Simulation summary

HfBe2H2 (P6/mmm, no. 191) by rev-vdW-DF2 -> ΔHf -0.25 eV/atom
Th3Pt3Sb4 (P3m1, no. 156) by r2SCAN+rVV10 -> ΔHf -0.76 eV/atom
MoReTe4 (P-6m2) by DFT (LDA) (remark: doubtful: it includes the strain energy of another functional's geometry) -> ΔHf -0.04 eV/atom
RbMo2SbO8 (Pcca) by r2SCAN+rVV10 -> ΔHf -2.02 eV/atom
MnCuSb (F-43m) by DFT (r2SCAN) -> ΔHf -0.13 eV/atom
La2Nb2N5Cl (Imm2, no. 44) by r2SCANh -> ΔHf -1.52 eV/atom
Tm2Ag4Zn3 (Fmmm) by DFT (r2SCAN) -> ΔHf -0.33 eV/atom
LuBi2O4I (P4/mmm, no. 123) by DFT (r2SCAN) -> ΔHf -2.06 eV/atom
BeZn2Se3 (I-4m2) by DFT (PBEsol) -> ΔHf -0.69 eV/atom
CaY2S3 (P-3m1, no. 164) by DFT (r2SCAN) -> ΔHf -2.33 eV/atom
KTaN2 (P4/nmm, no. 129) by DFT (r2SCAN) -> ΔHf -1.02 eV/atom
PbBrCl3 (P-1, no. 2) by r2SCAN+rVV10 -> ΔHf -0.90 eV/atom
Zr2Cu (I4/mcm, no. 140) by r2SCAN+rVV10 -> ΔHf -0.11 eV/atom [measured: Zr2Cu (I4/mmm): formation enthalpy = -0.1135 eV/atom (high-temperature calorimetry)]
MgPt8Ag (Pm, no. 6) by DFT (PBE) -> ΔHf -0.22 eV/atom
HfHg3 (Pm-3m, no. 221) by DFT (r2SCAN) -> ΔHf 0.03 eV/atom
IrSn2 (Fm-3m, no. 225) by PW91 -> ΔHf -0.28 eV/atom
Cs3Cu8Se6 (C2/m, no. 12) by DFT (PBE) -> ΔHf -0.46 eV/atom
ZrCu2Cd (Fm-3m, no. 225) by DFT (r2SCAN) -> ΔHf -0.18 eV/atom
InAuCuSb (P3m1, no. 156) by DFT (r2SCAN) -> ΔHf -0.13 eV/atom
K2RhC6Sb2 (P-3m1, no. 164) by r2SCAN+rVV10 -> ΔHf -0.21 eV/atom
RhAl (P-6m2, no. 187) by DFT (PBEsol) -> ΔHf -0.78 eV/atom [measured: RhAl (Pm-3m): formation enthalpy = -212.7 kJ/mol (powder, direct synthesis calorimetry)]
ordered Pt3Si0.5Ge1.5 (C2/m, no. 12) by DFT (PBEsol) -> ΔHf -0.51 eV/atom
KNa2Nb3O9 (P3c1, no. 158) by r2SCAN+rVV10 -> ΔHf -2.78 eV/atom
BeO (Fm-3m, no. 225) by hybrid DFT (HSE06) -> ΔHf -2.37 eV/atom [measured: BeO (hexagonal, P63mc): formation enthalpy = -610.9 kJ/mol (293 K)]